Simulation summary

formula  space group  system  theory  remark  result  observed
yttrium molybdenum oxide Y2Mo4O15  P21/c  H_i center  DD-RSH-CAM  further charges may be stable  (+/0) level relative to the valence band maximum 4.37 eV; (+/0) level's depth below the conduction band minimum 2.26 eV  -
Sr2Au3Ga4Ge  P-4m2  -  r2SCAN  -  Sr 4d PDOS at EF (states/eV/Sr atom) 0.44; Au 5d PDOS at EF (states/eV/Au atom) 0.099; Ga 4s PDOS at EF (states/eV/Ga atom) 0.074; Ga 4p PDOS at EF (states/eV/Ga atom) 0.45; Ge 4s PDOS at EF (states/eV/Ge atom) 0.097; Ge 4p PDOS at EF (states/eV/Ge atom) 0.33  -
Y5ScFe2O2  Amm2  -  SOGGA  doubtful: the run may have ended in a false, metastable or unconverged electronic or spin state  density of states within about 0.2 eV of the Fermi energy 0.719 states/eV per atom; spin polarization around the Fermi energy 3.03 %; maximum site-projected spin moment 0.200 Bohr magnetons  -
erbium silicide Er5Si3  P63/mcm  -  r2SCAN  -  critical temperature Tc (Coulomb pseudopotential μ* = 0.10, 4f moments excluded) 0.00 K; critical temperature Tc (Coulomb pseudopotential μ* = 0.16, 4f moments excluded) 0.00 K  -
zirconium tungsten boride ZrW2B6  R-3m  -  r2SCAN  -  total magnetic moment per atom 0.00 μB per atom  -
Fm-3m Pt(110) on Pnma Rb2ZnCl4(001)  -  -  r2SCAN+rVV10  -  shortest nearest-neighbour distance across the interface 2.42 Å; interfacial dipole 1.93 eV  -
ordered GaP0.5As0.25Sb0.25  P3m1  on the lattice of Al4P2AsSb  r2SCANh  -  computed minimum direct energy gap 0.346 eV  -
tantalum molybdenum oxide Ta12MoO33  C2  -  r2SCAN  -  refractive index nb (E ∥ b) 2.108; RI for light linearly polarised in the direction θ = 68° (from z), φ = 180° (from x) 2.127; RI for light linearly polarised in the direction θ = 22° (from z), φ = 0° (from x) 2.154  -
Ca3LaZn4 intermetallic  P4/mmm  -  r2SCAN  -  Ca 3d PDOS at EF (states/eV/Ca atom) 0.42; La 5d PDOS at EF (states/eV/La atom) 0.96; La 4f PDOS at EF (states/eV/La atom) 0.10; Zn 3d PDOS at EF (states/eV/Zn atom) 0.006  -
silver copper aluminum telluride AgCuAl2Te4  I-4  -  r2SCAN and r2SCAN+rVV10  signs depend on the cell's orientation  electronic term of the EO tensor element r41 2.58 pm/V; electronic term of the EO tensor element r63 2.55 pm/V; electronic term of the EO tensor element r51 -0.51 pm/V; electronic term of the EO tensor element r13 -0.51 pm/V  -
InAl5AsSb5  P3m1  -  HSE06  -  lowest zone-center optical phonon frequency (negative if imaginary) 32.76 1/cm  -
Ni2In-type SrH2  -  -  vdW-DF3-opt2  -  heat of formation -0.61 eV atom⁻¹  SrH2 (α, PbCl2 type, Pnma): formation enthalpy = -177 kJ/mol (298 K)
yttrium nickel silicide Y3Ni4Si4  Immm  -  r2SCAN  -  ε2^inter(0.5 eV) 28; ε2^inter(0.75 eV) 23; ε2^inter(1 eV) 24; ε2^inter(1.25 eV) 21; ε2^inter(1.5 eV) 17; ε2^inter(2 eV) 17  -
CuBa2O2Cl  R-3m  -  r2SCAN+rVV10  -  shear modulus of elasticity 15 GPa; Young's modulus 42 GPa  -
potassium neptunium selenide K2NpSe3  C2/m  -  r2SCAN+rVV10  -  heat of formation -1.64 eV atom⁻¹  -
yttrium zirconium nitride Y4ZrN5  I4/m  (1 1 0) face, terminated by Y over N  r2SCAN  -  outward shift δz of outer Y atoms with respect to mid-slab -0.11 Å  -
TlLiP2O7  P21  -  HSE06  -  computed energy band gap 4.26 eV  -
MoBe12 intermetallic  I4/mmm  -  r2SCAN  -  CIELAB lightness L* 71; CIE 1976 a* coordinate 12; CIE b* 0.00; colour coordinate C* (CIELAB) 12  -
CrNi6Au  P4/mmm  -  r2SCAN + spin-orbit coupling  -  gold orbital moment m_orb for S ∥ c 0.035 Bohr magnetons; mL(Au) with spins along the a direction 0.024 Bohr magnetons  -
BiCa2SbO6  R3  -  r2SCAN  -  average LO phonon energy 63 meV  -
NiAs-type IrSn  P63/mmc  at 300 K  r2SCAN  -  frequency ω at which the normalized cumulative κL reaches 50% 57 1/cm; frequency ω at which the normalized cumulative κL reaches 90% 109 1/cm  -
strontium palladium platinum oxide Sr2PdPtO6  R-3  -  r2SCAN  -  max. phonon frequency 616 1/cm; ⟨ωph⟩ 294 1/cm; Debye temperature from the mean phonon frequency 563 K; width of the largest phonon bandgap 95 1/cm; vibrational energy at 0 K 54.6 meV per atom; cv at 298 K 0.356 kJ/(kg K)  -
calcium iridium antimonide Ca6IrSb2  P-62m  -  r2SCAN+rVV10  -  Drude plasma energy ħΩ_p 1.35 eV; √⟨v_F²⟩ 2.12 ×10⁵ m/s; electrical resistivity times electron MFP 64.0 ×10⁻¹⁶ Ω m²; lowest Drude plasma frequency 0.92 eV; largest principal plasma frequency 1.94 eV; ρ × λ (best axis) 36.0 ×10⁻¹⁶ Ω m²  -
Zr4Ru5Ga  P4/mmm  -  r2SCAN  -  cell volume per atom 16.6 Å3/atom  -
2H-WS2  -  at 4 GPa  GFN1-xTB (tight binding)  -  cell volume per atom 16.2 Å3/atom  WS2 (P63/mmc) at ambient pressure: volume = 17.68 Å³/atom (diffraction)
ordered Ba0.5Ca0.5Te  R-3m  electron transport  r2SCAN + spin-orbit coupling  -  maximum PF/τ at 300 K 10 ×10¹⁰ W/(m K² s); maximum PF/τ at 600 K 29 ×10¹⁰ W/(m K² s); maximum PF/τ at 900 K 52 ×10¹⁰ W/(m K² s)  -
NdOsO4  Pna21  -  r2SCAN  -  electron DOS effective mass 2.4 m_0; effective density of states in the conduction band at 300 K 9.6e+19 per cm³; energy of the next same-spin conduction band above the lowest conduction band 0.00 eV; absolute energy difference between the majority- and minority-spin conduction band edges 0.07 eV; mh* 4.8 m_0; hole DOS effective mass 5.9 m_0  -
yttrium platinum oxide YPt2O6  P-31m  -  r2SCAN  -  reflectivity (450 nm) 21 %; reflectivity (550 nm) 20 %; reflectivity (633 nm) 16 %; reflectivity (650 nm) 15 %  -
Sn2FeSbO8  Cmmm  (0 1 0) face  r2SCAN+U  -  surface formation energy 1.21 J/m²  -
Sr3Cu3P4O16  P21/c  -  r2SCAN  -  bulk-to-shear modulus ratio 1.77; speed of sound (longitudinal) 5.59 km/s; shear-wave speed cs 3.17 km/s; mean sound velocity vm 3.52 km/s; θ_Debye 444 K; κ_min 1.2 W/m·K  -
Mn3Pd2Pt3 intermetallic  Cmmm  -  r2SCAN  -  Pd-site Vzz 2.73 ×10²¹ V/m²; Pd quadrupolar asymmetry parameter ηQ 0.92; abs(CQ) for Pd 43.5 MHz; max. NQR freq. (Pd) 11.7 MHz  -
C14H14O2S  Pc  -  r2SCAN+rVV10  -  computed smallest direct gap 4.05 eV  -